{"formula": "perovskite HoVO₃", "xc": "r²SCAN+U", "avg. Bader charge (Ho) [e]": 2.19, "avg. Bader charge (V) [e]": 1.93, "avg. Bader charge (O) [e]": -1.37}
{"formula": "C₁₂H₁₆Cl₂CuN₄O₄", "sg": "No. 14", "xc": "r²SCAN+rVV10", "volume magnetization μ0M [T]": 0.030}
{"formula": "SrMg₂In₃Pd₂", "sg": "No. 8", "xc": "r²SCAN+D3(BJ)", "heat of formation [eV/atom]": -0.57}
{"formula": "Fm-3m LaP(100) on Fm-3m HfO2(111)", "xc": "r²SCAN+rVV10", "work of separation [J/m²]": 0.84, "shortest interatomic distance across the interface [angstrom]": 2.48, "interfacial dipole energy [eV]": -0.45}
{"formula": "Pd₁₆B₃", "sg": "No. 15", "xc": "DFT (r2SCAN)", "Bader volume averaged over Pd sites [Å3]": 15.5, "Bader volume averaged over B sites [Å3]": 5.4}
{"formula": "Sm₂CdGe₂", "sg": "No. 127", "xc": "DFT (r2SCAN)", "unscreened Drude plasma frequency ħω_p [eV]": 2.80, "minimum principal-axis bare plasma energy ħω_p,min [eV]": 2.57, "lowest plasmon energy ħω_pl [eV]": 14.43, "solar absorptance αs (opaque) [%]": 51, "luminous transmittance of a 10 nm thick film [%]": 21, "hyperbolic spectral bandwidth Δ(ħω) [eV]": 0.00}
{"formula": "orthorhombic Ag₂SO₄", "sg": "No. 70", "xc": "hybrid DFT (HSE06)", "computed band gap [eV]": 3.01, "experiment": "optical gap = 3.86 eV (at room temperature, by diffuse reflectance, on a polycrystalline sample)"}
{"formula": "BaCu₄Se₃", "sg": "No. 63", "case": "under biaxial strain of -1.5% in the (100) plane", "xc": "hybrid DFT (HSE06)", "computed minimum direct band gap [eV]": 1.113}
{"formula": "La3TaPd12", "sg": "P4/mmm", "xc": "DFT (r2SCAN)", "remark": "metallic, and in good metals electrons carry most of the heat", "B/G": 2.36, "longitudinal acoustic velocity [km/s]": 4.38, "transverse elastic wave velocity vt [km/s]": 2.28, "Debye-averaged speed of sound [km/s]": 2.55, "θ_Debye [K]": 291, "glass limit of κ_lat [W m⁻¹ K⁻¹]": 0.73}
{"formula": "TiTaNb", "sg": "No. 107", "xc": "hybrid DFT (HSE06)", "remark": "without LO-TO splitting", "highest optical phonon frequency at Γ [1/cm]": 204}
{"formula": "Al₇BN₈", "sg": "No. 8", "case": "Na dopant on a B site (NaB)", "xc": "r²SCAN with HSE06 band edges", "remark": "further charges may be stable", "unpaired-spin count for q = 0": 0.00, "unpaired-spin count for q = -1": 1, "unpaired-spin count for q = -2": 0.00}
{"formula": "Sc₂InAl₃N₆", "sg": "No. 164", "case": "Si dopant on an Al site (SiAl) (site 2 of 2), 1-in-12 replacement", "xc": "N12", "substitutional energy [eV]": 1.44}